DFT results

r2SCAN+rVV10 predicts that Gd2In (P63/mmc) has a formation energy of -0.5 eV per atom.

PET-OMAD-S (machine-learned potential) predicts that Ti2CuAg (No. 123) has a formation energy of 0.0 eV per atom.

r²SCAN gives TlAgBe2Te4 (No. 82) a formation energy of -0.3 eV per atom.

r²SCAN predicts that Heusler Cu2MnIn has a formation energy of -0.1 eV per atom.

r²SCAN predicts that RbGaGe2O6 (No. 43) has a formation energy of -1.9 eV per atom.

GGA-PBEsol predicts that AuHg3 (No. 221) has a formation energy of 0.1 eV per atom.

GGA-PBE gives KSm2AuO5 (P4/mbm) (no spin) a formation energy of -2.2 eV per atom.

HSE06 predicts that SrGa2GeO6 (No. 12) has a formation energy of -2.1 eV per atom.

GGA-PBEsol gives ScCu2 (No. 139) a formation energy of -0.3 eV per atom.

r²SCAN gives NaCa4Pb13Sb2 (P4/m) a formation energy of -0.4 eV per atom.

r2SCAN+U predicts that double perovskite Sr2NiUO6 has a formation energy of -3.0 eV per atom.

r²SCAN predicts that NbAlC2 (No. 156) has a formation energy of -0.1 eV per atom.

r2SCAN+rVV10 predicts that USbS (P4/nmm) has a formation energy of -1.3 eV per atom.

r²SCAN predicts that SrHfP2 (R-3m) has a formation energy of -1.4 eV per atom.

HSE06+D3 gives La2Bi3Te3I9 (Cm) a formation energy of -1.0 eV per atom.

r²SCAN gives V4SiSb2 (No. 140) a formation energy of -0.4 eV per atom.

r2SCAN+rVV10 gives RbAl3Ge3 (No. 223) a formation energy of 0.0 eV per atom.

r2SCAN+U+rVV10 predicts that Sr2CrRuO6 (No. 148) has a formation energy of -2.5 eV per atom.

r²SCAN gives TaGa3 (I4/mmm) a formation energy of -0.2 eV per atom.

PBE+D3 gives ZnSe (Fm-3m) a formation energy of -0.4 eV per atom. In experiments on ZnSe (stilleite, F-43m), the formation enthalpy is -39.1 kcal/mol, or -0.848 eV/atom (298 K).

r²SCAN predicts that AlB2-type ScB2 (No. 191) (remark: doubtful: it includes the strain energy of another functional's geometry) has a formation energy of -0.9 eV per atom. When it is measured, the formation enthalpy is -307 kJ/mol (298 K, solute-solvent drop calorimetry).

r²SCAN predicts that MgNb2B4 (No. 71) has a formation energy of -0.5 eV per atom.

GGA-PBE predicts that Dy2ReOsB4 (No. 31) has a formation energy of -0.5 eV per atom.

r²SCAN predicts that CsLiBaPbO4 (No. 36) has a formation energy of -1.8 eV per atom.

GGA-PBEsol predicts that ordered InSb0.75P0.25 (No. 215) has a formation energy of -0.1 eV per atom.

LDA predicts that Mg2PI (No. 166) has a formation energy of -0.9 eV per atom.

WC gives L12 LaSn3 (No. 221) a formation energy of -0.6 eV per atom. Experiment gives it a formation enthalpy of -243 kJ/mol, or -0.629 eV per atom (by direct calorimetry).

r2SCAN+rVV10 predicts that Tl5Te3 (I4/mcm) has a formation energy of -0.3 eV per atom. Experiment gives it a formation enthalpy of -0.224 eV/atom (experimental value quoted from earlier work).

GGA-PBEsol predicts that Ni2Ag15O3 (P-3m1) has a formation energy of -0.2 eV per atom.

r2SCAN+rVV10 predicts that Ba2NiH6 (No. 12) has a formation energy of -0.5 eV per atom.

r²SCAN gives Pb3TiO6 (No. 146) a formation energy of -1.7 eV per atom.

r2SCAN+U predicts that Sr3Bi2Fe2O9 (I4/mmm) has a formation energy of -2.1 eV per atom.